DFT results

Compound	Symmetry	Theory	Result	experiment
BaSiF6 (barium fluorosilicate)	P63mc, no. 186	r²SCAN	theoretical lowest direct bandgap 8.74 eV	-
Bi1 Po3 Si1	R-3, no. 148	HSE	theoretical lowest direct bandgap 0.19 eV	-
Ga2 Mg2 Se5	P-3m1, no. 164	HSE	theoretical lowest direct bandgap 1.38 eV	-
Ag1 Cr1 F7 Fe1	Cc, no. 9	r2SCAN+rVV10	theoretical lowest direct bandgap 1.38 eV	-
Br1 Cs3 O1	P63/mmc, no. 194	r2SCAN+rVV10	theoretical lowest direct bandgap 2.22 eV	-
Cl2 O1 V2	P-3m1, no. 164	r2SCAN+rVV10	theoretical lowest direct bandgap 2.38 eV	-
Bi1 Br1 La4 O4	C2/m, no. 12	r²SCAN	theoretical lowest direct bandgap 0.55 eV	-
K3NbSe4	I-43m	HSE	theoretical lowest direct bandgap 2.54 eV; crystal density 3.30 g/cc; energy relative to the most stable decomposition products 32 meV atom⁻¹	-
Mg1 Pb1 Rb2	Cmcm, no. 63	r²SCAN	theoretical lowest direct bandgap 0.33 eV	-
BeHCO	P3m1, no. 156	HSE	theoretical lowest direct bandgap 4.55 eV	-
Ba1 Ge1 O1 S2	P212121, no. 19	HSE	theoretical lowest direct bandgap 4.41 eV	-
alpha-zinc dichloride	-	HSE	theoretical lowest direct bandgap 5.49 eV	-
Br1 Cl1 Zr1	C2/m, no. 12	HSE	theoretical lowest direct bandgap 1.10 eV	-
Al3 F13 Rb2 Tl2	C2/m, no. 12	r2SCAN+rVV10	theoretical lowest direct bandgap 4.44 eV	-
Br6 Ce1 Pb1	P-31c, no. 163	HSE	theoretical lowest direct bandgap 1.84 eV	-
Lu2 Mg1 O6 Sn1	R3, no. 146	r2SCANh	theoretical lowest direct bandgap 5.13 eV; crystal density 8.00 g/cc	-
Na2BeO2 (sodium beryllate)	Ibam, no. 72	HSE	theoretical lowest direct bandgap 5.71 eV	-
CsH (cesium hydride)	Cmcm, no. 63	r2SCAN+rVV10	theoretical lowest direct bandgap 2.96 eV	CsH (Fm-3m): band gap 4.4 eV (at zero pressure)
K2BiF5 (potassium pentafluorobismuthate(III))	Cmcm, no. 63	HSE	theoretical lowest direct bandgap 6.45 eV	-
β-copper thiocyanate	P63mc, no. 186	HSE	theoretical lowest direct bandgap 3.63 eV	CuSCN (rhombohedral beta-CuSCN, R3m): smallest direct gap 3.84 eV (film, UV-vis absorption)
Ge1 P1 S1 Tl1	Pmn21, no. 31	HSE	theoretical lowest direct bandgap 1.47 eV	-
Na1 Po1	P63/mmc, no. 194	HSE	theoretical lowest direct bandgap 0.11 eV	-
perovskite potassium magnesium hydride	-	HSE	theoretical lowest direct bandgap 5.88 eV	-
Cl6 Lu1 Y1	P-6, no. 174	HSE	theoretical lowest direct bandgap 5.25 eV	-